DFT-r2SCAN gives B2 CoFe (-1% isotropic strain within the (111) plane) a mean atomic volume of 11.3 A^3/atom. Experiment gives unstrained CoFe (Pm-3m) a volume of 11.66 Å³/atom (diffraction).
r2SCAN+SOC predicts that hexagonal Mo1 N2 W1 [P-6m2] has a mean atomic volume of 11.7 A^3/atom.
r2SCAN+rVV10 predicts that ZnSbCl7 [C2] has a mean atomic volume of 25.3 A^3/atom.
DFT-r2SCAN gives Ni8GeSi2 [Immm] a mean atomic volume of 11.0 A^3/atom.